[HSEsol] AlCdSiN3 in P2_1, monoclinic, (100) biaxial strain, ε = -1.5%: calculated minimum vertical band gap = 4.329 eV, E_strain = 6.217 meV atom⁻¹, avg. in-plane stress (+ = tension) = -5.997 GPa
[HSE06+D3(BJ)] C32H34N2O2Te2 in P-1, triclinic: calculated minimum vertical band gap = 1.348 eV, orientationally averaged effective hole mass (harmonic average) = 2.825 m_0
[r2SCAN meta-GGA] CdMg3O4 in P-43m, cubic: calculated minimum vertical band gap = 2.687 eV
[TASK] Rb2TeBr2Cl2I2 in C2/m, -1.5% uniaxial strain along [010]: calculated minimum vertical band gap = 2.890 eV
[r²SCAN+D4] BiSb3P4Se4 in P1, triclinic: calculated minimum vertical band gap = 1.137 eV
[r²SCAN0] Cd3Mg2SSe4 in R3m, rhombohedral: calculated minimum vertical band gap = 2.973 eV
[DFT-LDA] berndtite (SnS2) in P-3m1, trigonal, (0001) biaxial strain, ε = -4.5%: calculated minimum vertical band gap = 1.708 eV; vs measured: unstrained SnS2 (CdI2 type (C6), P-3m1): smallest direct gap 2.88 eV (direct transition, optical absorption)
[DFT (PBEsol)] B3 MgTe, under uniaxial strain of +2% in the [001] direction, other dimensions fixed: calculated minimum vertical band gap = 2.240 eV; vs measured: unstrained MgTe (F-43m): band gap 3.5 eV (quoted in the Experimental column of Table 1)
[TPSSh] Zn2PbSeTe2 in P3m1, trigonal, at p = 2 GPa: calculated minimum vertical band gap = 1.237 eV
[r²SCAN+rVV10] PbHfO3 in R3m: calculated minimum vertical band gap = 3.410 eV; vs measured: PbHfO3 (perovskite, Pbam): band gap 3.4 eV (optical measurement)
[HISS+SOC] GaCdAgTe3 in Cm, monoclinic, (010)-oriented surface, film 8.9 angstroms in thickness: calculated minimum vertical band gap = 2.255 eV
[r2SCAN meta-GGA] Mo3S3Se2Te in Cm, monoclinic: calculated minimum vertical band gap = 1.399 eV
[TPSSh] Li2Rb2SeTe in P4mm, tetragonal, lattice fixed to that of K2Li2SeTe: calculated minimum vertical band gap = 3.439 eV
[HSE06 hybrid DFT] CdZnSeTe in R3m, +1.6% biaxial strain in the (10-10) plane: calculated minimum vertical band gap = 1.442 eV
[rVV10] C7H5Br2NO2 in P-1, -1% uniaxial strain along [010]: calculated minimum vertical band gap = 2.667 eV
[PBE0] Sn2Pb3MgS6 in P3m1, trigonal, (0001) biaxial strain, ε = -0.5%: calculated minimum vertical band gap = 1.024 eV
[r2SCAN meta-GGA] Li3NbO4 in I-42m, on the lattice of Li3VO4: calculated minimum vertical band gap = 5.832 eV
[DD-PBE0] BaS2 in Immm, orthorhombic, (010) in-plane biaxial strain of +3.6%, no out-of-plane cell relaxation: calculated minimum vertical band gap = 3.030 eV
[evGW0@r²SCAN] SnS2O8 in C2/m, monoclinic, at p = 2 GPa: calculated minimum vertical band gap = 6.357 eV
[HSE06 hybrid DFT] chalcopyrite BeSiN2 in I-42d, tetragonal, (100) in-plane biaxial strain of +1.5%, no out-of-plane cell relaxation: calculated minimum vertical band gap = 4.903 eV
[DD-PBE0] AlGaB2N4 in Amm2, orthorhombic: calculated minimum vertical band gap = 4.771 eV
[HSE06+D3(BJ)] GeZr4S3Se7 in P3m1, on the lattice of HfZr4S3Se7: calculated minimum vertical band gap = 1.218 eV
[EV93] Sr4As2ClBr in P2/m, monoclinic, (100) biaxial strain, ε = +1%: calculated minimum vertical band gap = 1.829 eV
[HSE06+D3(BJ)] In5BiS2Te7 in Cm, monoclinic: calculated minimum vertical band gap = 0.774 eV